Simulation summary

compound & space group & lab value & method & remark & result \\
\hline
trigonal BiI$_{3}$ & P$\bar{3}$1m, #162 & BiI3 (R-3): smallest direct gap = 1.96 eV (single crystal, spectroscopic ellipsometry) & r2SCAN+rVV10 & - & theoretical lowest direct energy gap with spin–orbit effects 1.26 eV \\
hexagonal CeIr$_{3}$B$_{2}$ & P6/mmm, #191 & - & DFT (r2SCAN) & - & elastic tensor component C$_{11}$ 450 GPa; elastic tensor component C$_{12}$ 110 GPa; elastic tensor component C$_{13}$ 221 GPa; elastic tensor component C$_{33}$ 329 GPa; elastic tensor component C$_{44}$ 144 GPa \\
Fr2AgF4 & Cmce & - & r2SCAN with spin–orbit coupling & - & magnetic polarization J (spin only) 0.07 T \\
orthorhombic In$_{2}$VBr$_{5}$ & Fmm2, #42 & - & r2SCAN+U+rVV10 & - & energy above the hull (EAH) 180 meV/atom; crystallographic density D$_{x}$ 4.08 g/cm³ \\
rhombohedral AgNi$_{2}$O$_{4}$ & R$\bar{3}$m, #166 & - & r2SCAN+U & - & formation energy per atom -0.70 eV per atom \\
hexagonal MnPd$_{5}$ & P$\bar{6}$2m, #189 & - & DFT (r2SCAN) & not the ground state & elastic constant C$_{13}$ 119.8 GPa; elastic constant C$_{33}$ 264.9 GPa; elastic constant C$_{44}$ 45.16 GPa; maximum local spin moment 4.311 μB; ν$_{VRH}$ 0.360; v$_{L}$ (polycrystal) 4.674 km/s \\
monoclinic YTi$_{2}$Pd$_{8}$ & C2/m, #12 & - & DFT (r2SCAN) & - & absorptive part ε$_{2}$ of the interband dielectric function averaged from 800 to 2500 nm 36 \\
YPS4 & I41/acd & - & hybrid DFT (HSE06) & - & ion-clamped dielectric constant 5.20; optical refractive index 2.28; birefringence 0.081; sub-gap reflectivity R 0.152; electronic part of the polarisability (α$_{el}$) 19.2 Å³ per formula unit \\